When Sr8PdGa2 (C2/m) is calculated with r2SCAN+rVV10, the volume is 41.7 Å³ per atom.
When Sr15Ni16VO48 (P1) is calculated with r2SCAN+U, the volume is 12.1 Å³ per atom.
We ran r2SCAN+rVV10 on Ca2V3O8 (C2/m) and found that its volume is 11.9 Å³ per atom.
We ran r2SCAN+U on Ni2V3W(PO4)6 (P1) and found that its volume is 12.1 Å³ per atom.
When LiAlTe2 (Pna21) is calculated with HSE, the volume is 30.1 Å³ per atom.
When AcIn5 (P4/mmm) is calculated with r²SCAN, the volume is 28.4 Å³ per atom.
When Al2W5 (R-3m) is calculated with OFR2, the volume is 15.4 Å³ per atom.
We ran r²SCAN on YNiAl6 (P4/mmm) and found that its volume is 17.8 Å³ per atom.
When LaZrSb (P4/nmm) is calculated with r2SCAN+rVV10, the volume is 28.1 Å³ per atom.
In the lab, MgIr2 (P63/mmc) shows a volume of 16.17 Å³/atom (diffraction). We ran r²SCAN on MgIr2 (P63/mmc) and found that its volume is 16.2 Å³ per atom.
We ran r²SCAN on Li2BaCd2Ge2 (R-3m) and found that its volume is 22.9 Å³ per atom.
We ran r2SCAN+D4 on cubic Cu2Te and found that its volume is 18.8 Å³ per atom.